Simulation summary

compound & symmetry & system & functional & remark & result & expt. \\
\hline
monoclinic ZrO2 & P21/c & Ti on Zr's site next to a vacancy of O & HSE06 & - & (0/-) thermodynamic transition level above the valence band edge 4.42 eV; (0/-) thermodynamic transition level below the conduction band edge 0.79 eV & - \\
ordered ZrSb$_{0.5}$P$_{0.5}$ & P6$_3$/mmc, no. 194 & - & HSE06 + SOC & - & Seebeck coefficient at zero doping and 300 K with 1/τ(E) ∝ DOS(E) -9 μV/K; Seebeck coefficient at zero doping and 600 K with 1/τ(E) ∝ DOS(E) -15 μV/K; Seebeck coefficient at zero doping and 900 K with 1/τ(E) ∝ DOS(E) -21 μV/K & - \\
Nb(S2)(P2S6) & Cmce & at 300 K & r2SCAN+rVV10 & - & median v$_g$ (heat carriers, lowest-κ direction) 1.0 km s⁻¹; median lifetime of heat-carrying phonons along the direction of lowest thermal conductivity 12 ps & - \\
NaPuGe$_2$Br$_8$ & P$\bar{1}$, no. 2 & - & r2SCAN+U & - & energy above the convex hull 38 meV atom⁻¹; density 4.39 g/cc & - \\
α-Al$_2$O$_3$ & - & Y at the Al position paired with an Al vacancy (Y$_{\mathrm{Al}}$–V$_{\mathrm{Al}}$) & PBE0 & Y_Al–v_Al(+2) can rearrange into a lower defect; the host may rearrange around Y_Al–v_Al(+2); Y_Al–v_Al can rearrange into a lower defect; v_Al(+2) can rearrange into a lower defect; the host may rearrange around v_Al(+2); v_Al can rearrange into a lower defect & binding energy of the complex for Y$_{\mathrm{Al}}^{0}$ + V$_{\mathrm{Al}}^{2+}$ → (Y$_{\mathrm{Al}}$-V$_{\mathrm{Al}}$)$^{2+}$ (energy released on pairing) 0.87 eV & - \\
BaRh$_2$Ge$_4$S$_6$ & Pbca, no. 61 & Rh vacancy (V$_{\mathrm{Rh}}$) & r2SCAN with HSE06 band edges & - & unpaired electron count at charge +1 0.00; unpaired electron count at charge 0 1; unpaired electron count at charge -2 1; unpaired electron count at charge -3 0.00 & - \\
IrCuZn & C2/m & - & r²SCAN & - & average partial charge on iridium by Bader partitioning -0.56 e; average partial charge on copper by Bader partitioning 0.12 e; average partial charge on zinc by Bader partitioning 0.44 e & - \\
Ti$_5$Ge$_4$ & Pnma, no. 62 & - & PBEsol & - & EPC constant λ 0.25; percentage of the electron-phonon coupling constant λ from the three lowest branches 4 %; superconducting critical temperature T$_c$ 0.00 K; anisotropic superconducting transition temperature 0.00 K; Sommerfeld constant γ including the electron-phonon factor (1 + λ) 15 mJ/(K² mol of formula units); spin-summed density of states at the Fermi energy 0.55 per eV per atom & - \\
film of hexagonal zinc(0001) on antifluorite potassium telluride (111) & - & - & r2SCAN+rVV10 & - & smallest cross-interface atomic separation 2.96 angstrom; interface dipole potential step ΔV 2.13 eV & - \\
Fr$_4$HgSb$_2$ & R$\bar{3}$m, no. 166 & - & r2SCAN+rVV10 & - & average partial charge on francium by Bader partitioning 0.69 e; average partial charge on mercury by Bader partitioning -0.49 e; average partial charge on antimony by Bader partitioning -1.13 e & - \\
ordered CaIr$_2$Sn$_{0.5}$Ge$_{1.5}$ & P$\bar{4}$m2, no. 115 & - & r²SCAN & - & small-sphere absorption in water over the 400–700 nm range 20 μm²/μm³; small-sphere absorption in water over the 700–1350 nm range 5.5 μm²/μm³ & - \\
CdSiAsP & I2$_1$2$_1$2$_1$, no. 24 & In at the Cd position (In$_{\mathrm{Cd}}$) & r2SCAN with HSE06 band edges & - & (+/0) thermodynamic transition level above the valence band edge 1.82 eV; (+/0) thermodynamic transition level below the conduction band edge 0.03 eV & - \\
SrNiSn & C2/m & - & r²SCAN & - & first-neighbor distance r(Ni–Sn) 2.51 angstrom; first-neighbor distance r(Sr–Ni) 2.91 angstrom & - \\
Rb$_2$CuVBr$_6$ & P$\bar{3}$m1, no. 164 & - & r2SCAN+U+rVV10 & - & V$_{zz}$(Rb) 1.14 ×10²¹ V/m²; EFG asymmetry parameter η at the Rb site 0.00; magnitude of C$_Q$(Rb) 3.67 MHz; frequency of the uppermost Rb NQR line 1.83 MHz; V$_{zz}$(Cu) 5.65 ×10²¹ V/m²; EFG asymmetry parameter η at the Cu site 0.00 & - \\
Zr$_2$TiNi$_4$Sb$_4$ & I$\bar{4}$2m, no. 121 & - & r²SCAN & - & m$_e$* in the ab plane 1.4 m_0; conduction-band effective mass along c 0.54 m_0 & - \\
Na$_2$PbCdCl$_6$ & R3, no. 146 & neutral Pb-on-Na antisite defect (Pb$_{\mathrm{Na}}$) (site 2 of 2), 30-atom supercell, elemental reference states & HSE06 & doubtful: it includes the strain energy of another functional's geometry & E$_f$ 3.83 eV & - \\
Nb$_2$V$_3$P$_2$ & C2/m, no. 12 & - & r²SCAN & metallic, and in good metals electrons carry most of the heat & Pugh ratio (K/G) 2.24; longitudinal wave speed c$_L$ 7.13 km s⁻¹; v$_t$ 3.77 km s⁻¹; Debye-averaged speed of sound 4.22 km s⁻¹; θ$_D$ 520 K; glass limit of κ$_{lat}$ 1.4 W m-1 K-1 & - \\
Ba$_2$Cu$_3$O$_5$ & Cmmm, no. 65 & - & HSE06 & without scattering by spins & a-axis lattice thermal conductivity at 300 K (BTE, HSE06) 6.74 W m-1 K-1; lattice thermal conductivity κ$_b$ at 300 K from HSE06 BTE calculations 5.07 W m-1 K-1; HSE06 κ$_{ph}$(300 K) along the crystallographic c axis from the Peierls–Boltzmann equation 3.15 W m-1 K-1; directionally averaged lattice thermal conductivity κ$_L$ of the isotopically pure crystal at 300 K from the HSE06 phonon BTE 5.01 W m-1 K-1; κ$_{ph}$ at 300 K along the most thermally conductive direction, from the BTE at the HSE06 level 6.74 W m-1 K-1 & - \\
Cs$_2$NaMnI$_6$ & P$\bar{3}$m1, no. 164 & - & r2SCAN+U+rVV10 & - & Mn spin moment magnitude (with SOC) 4.43 μ_B; total spin magnetization with SOC 4.08 μB per formula unit & - \\
Co3Ag2Cu2 & Cm & at 10 GPa & PBEsol & - & volume per atom 11.9 A^3/atom & - \\
BeAg2GeS4 & #82 & shear strain of +3.38% between the [110] and [001] directions & PET-MAD-S 1.6 (machine-learned potential) & - & strain energy 1.815 meV atom⁻¹; shearing stress (τ) 0.872 GPa & - \\
CsPdPaSe3 & P21/m & - & r2SCAN+rVV10 & - & first-neighbor distance r(Pd–Se) 2.56 angstrom; first-neighbor distance r(Pa–Se) 2.70 angstrom; first-neighbor distance r(Cs–Se) 3.55 angstrom & - \\
RbGe$_3$NbO$_9$ & P$\bar{6}$c2, no. 188 & - & r²SCAN & - & frequency of the strongest IR mode 716 cm-1; highest infrared intensity among the vibrational modes 4123 km/mol; total IR intensity 13499 km/mol; ω$_{LO}$,max 926 cm-1 & - \\
V$_{11}$Ge$_8$ & Pnma, no. 62 & (100) facet & RPBE & on (100), nearest to V & dissociative adsorption barrier of gas-phase N$_2$ (RPBE) 0.22 eV & - \\
Ba$_3$Sb$_4$ & Fdd2, no. 43 & - & r2SCAN+rVV10 & - & conduction-band effective mass along c 0.29 m_0; electron effective mass along [010] 0.36 m_0; electron effective mass along the a axis 1.5 m_0 & - \\
GaO & P4$_1$2$_1$2, no. 92 & (001) facet, top layer Ga, then O & r²SCAN & - & occupied surface-state energy referenced to the valence band top 0.18 eV; energy separation of unfilled surface states below the conduction-band bottom 1.11 eV; mean in-plane tensile surface stress 1.0 N/m & - \\
HfCoB$_4$ & Pbam, no. 55 & - & r²SCAN & - & real part of the dielectric constant at a wavelength of 633 nm 1.1; imaginary part of the dielectric constant at a wavelength of 633 nm 16 & - \\
Li$_4$CrSbO$_6$ & C2, no. 5 & - & r2SCAN+U & - & Bader volume averaged over Li sites 3.0 Å³; Bader volume averaged over Cr sites 7.6 Å³; Bader volume averaged over Sb sites 8.7 Å³; Bader volume averaged over O sites 13.6 Å³ & - \\
NaNbO$_2$ & P6$_3$/mmc, no. 194 & gap: G0W0, wavelength: 365, period: 100, width: 30, height: 150 & r2SCAN with the gap of G0W0@r2SCAN, with independent particles & - & refractive index n of the film at 365 nm 3.21; k (film, λ = 365 nm) 1.03 & - \\
GeS$_2$ & P4$_2$/mnm, no. 136 & - & MACE-MPA-0 (machine-learned potential) & - & volume per atom 20.9 A^3/atom & GeS2 (I-42d): volume 22.88 Å³/atom (diffraction) \\
ScBr$_3$ & R$\bar{3}$, no. 148 & - & r2SCAN and r2SCAN+rVV10 & - & high-frequency dielectric constant ε$_∞$ 3.89; ionic contribution to the dielectric constant 3.42; refractive index (RI) 1.97; birefringence 0.164; sub-bandgap reflectance 0.107; optical polarizability 14.0 Å³ per formula unit & - \\
LiBeTiF$_7$ & P2$_1$3, no. 198 & - & a learned potential, at 300 K with vibrations, on a structure that the potential relaxed and DFT didn't & - & V(300 K) from an ML potential including phonons 14.25 A^3/atom & - \\